{"compound": "HfO2–largely disordered RuTl interface, with 2 interfacial O atoms per nm²", "method": "r2SCAN with HSE06 band edges", "remark": "a learned potential made the glass; doubtful", "hole barrier [eV]": 3.243}
{"compound": "ordered Mg0.25Hg0.75Se", "space_group": "I-42m", "method": "r2SCAN+rVV10", "mean on site force constant (Mg) [N/m]": 95, "mean on site force constant (Hg) [N/m]": 67, "mean on site force constant (Se) [N/m]": 110}
{"compound": "Nb", "space_group": "Fddd", "system": "at 9 GPa", "observed": "Nb (Im-3m) at ambient pressure: volume = 17.98 Å³/atom (diffraction)", "method": "AM05", "volume [Å³ per atom]": 17.2}
{"compound": "cubic CaF2(111) deposited on cubic MgSe(100)", "method": "r2SCAN+rVV10", "work of separation [J/m²]": 0.384, "shortest distance across [Å]": 1.97, "interface dipole [eV]": -1.18}
{"compound": "NaGeP", "space_group": "R3m", "system": "neutral V_P, calculated in a cell of 48 atoms", "method": "r2SCAN meta-GGA", "mean outward shift of the defect site's first shell of neighbours [Å]": -0.131, "largest shift of a host atom [Å]": 0.136}
{"compound": "CsRbPdH4 (cesium rubidium palladium hydride)", "space_group": "Pmmm", "method": "N12", "static dielectric constant": 7.6}
{"compound": "Rb3FeF6 (rubidium iron fluoride)", "space_group": "Fm-3m", "method": "r2SCAN+U", "remark": "has imaginary modes", "most imaginary phonon frequency [cm-1]": -81, "highest phonon frequency [cm-1]": 543}
{"compound": "intermetallic LaCoIn5", "space_group": "P4/mmm", "method": "r2SCAN meta-GGA", "highest mode slope [cm-1/GPa]": 6.2, "highest mode Gruneisen parameter": 2.18, "least Gruneisen parameter of modes from 50 cm-1": 1.4, "bulk modulus [GPa]": 64}
{"compound": "FrLiZnPo2", "space_group": "I-4m2", "method": "PET-MAD-S 1.6 (machine-learned potential)", "remark": "without LO-TO splitting", "highest zone-center phonon [cm⁻¹]": 317}
{"compound": "SnO2 (tin oxide)", "space_group": "Pbcn", "observed": "SnO2 (P42/mnm): band gap = 3.54 eV, band gap = 3.5 eV (approximate)", "method": "HSE06 hybrid DFT", "calculated least direct gap [eV]": 3.02, "calculated band gap with spin-orbit coupling [eV]": 3.02, "calculated least direct gap with spin-orbit coupling [eV]": 3.02}
{"compound": "BaLaMn2O5 (barium lanthanum manganese oxide)", "space_group": "P4/mmm", "method": "r2SCAN+U", "volume [Å³ per atom]": 13.8}
{"compound": "CaZnSi2N4", "space_group": "I-4", "system": "at 300 K", "method": "r2SCAN meta-GGA", "lattice thermal conductivity (a) [W/(m K)]": 8.8, "lattice thermal conductivity (b) [W/(m K)]": 8.8, "lattice thermal conductivity (c) [W/(m K)]": 7.8}
{"compound": "P-3m1 Ta2C(01-11) on P6/mmm YB2(11-20)", "method": "r2SCAN+rVV10", "work of separation [J/m²]": 3.52, "shortest distance across [Å]": 2.23, "contact potential [eV]": 1.51}
{"compound": "MgInCl5 (magnesium indium chloride)", "space_group": "Immm", "method": "HSE06+BSE", "binding energy of the lowest direct exciton [eV]": 0.990, "energy of the lowest bright exciton [eV]": 2.697}
{"compound": "InGaZnO4 (indium gallium zinc oxide)", "space_group": "P2/m", "system": "(Mg_Zn–N_O) defect complex, ordered alloy phase", "method": "PBE0", "remark": "Mg_Zn–N_O(+4) has rearranged away from the named sites; Mg_Zn–N_O(+4) may not be converged; N_O(+4) may not be converged", "binding energy (positive if they attract) (Mg_Zn(0) + N_O(+4) → Mg_Zn–N_O(+4)) [eV]": -0.67}
{"compound": "intermetallic CaPdCu4", "space_group": "F-43m", "system": "keeping the CaPdAg4 lattice", "method": "r2SCAN meta-GGA", "lowest optical phonon at the zone centre (negative if imaginary) [cm⁻¹]": -60.14}
{"compound": "Sr6La4Zn3Ru2O20", "space_group": "P1", "method": "r2SCAN meta-GGA", "mean Bader charge (Sr) [e]": 1.60, "mean Bader charge (La) [e]": 2.10, "mean Bader charge (Zn) [e]": 1.36, "mean Bader charge (Ru) [e]": 2.06, "mean Bader charge (O) [e]": -1.31}
{"compound": "orthorhombic La3TaO7(001) on a tetragonal CdZnTe2(100) [zincblende (110)] substrate", "method": "r2SCAN+rVV10 with HSE06 band edges", "valence offset (film less substrate) [eV]": -2.45, "conduction offset (film less substrate) [eV]": 0.95}
{"compound": "intermetallic Ba2CdIn", "space_group": "Fm-3m", "system": "keeping the Ba2ZnIn lattice", "method": "DFT (PBEsol)", "lowest optical phonon at the zone centre (negative if imaginary) [cm⁻¹]": 59.94}
{"compound": "ThCuSi (thorium copper silicide)", "space_group": "P-6m2", "method": "r2SCAN meta-GGA", "electrons per atom (filled shells, Si 3p)": 3.1, "band centre from the Fermi level (filled shells, Si 3p) [eV]": -2.58}
{"compound": "Sc2Ru5B4 (scandium ruthenium boride)", "space_group": "Pbam", "system": "Ru-99 Mossbauer data", "method": "r2SCAN meta-GGA", "mean isomer shift against Ru metal [mm/s]": -0.26}
{"compound": "Cs3BiO4 (cesium bismuth oxide)", "space_group": "Imm2", "method": "r2SCAN+rVV10", "hole mass (along a) [m_e]": 6.7, "hole mass (along b) [m_e]": 7.7, "hole mass (along c) [m_e]": 14}
{"compound": "RbCaLaCl6", "space_group": "P-31c", "method": "r2SCAN+rVV10", "field gradient Vzz (Cl) [×10²¹ V/m²]": -2.35, "field gradient's asymmetry (Cl)": 0.39, "quadrupole coupling size (Cl) [MHz]": 4.64, "highest NQR line (Cl) [MHz]": 2.37}
{"compound": "intermetallic Pt4Pd6LiNi", "space_group": "I4/mmm", "method": "MACE-MPA-0 (machine-learned potential)", "lowest optical phonon at the zone centre (negative if imaginary) [cm⁻¹]": 58.97}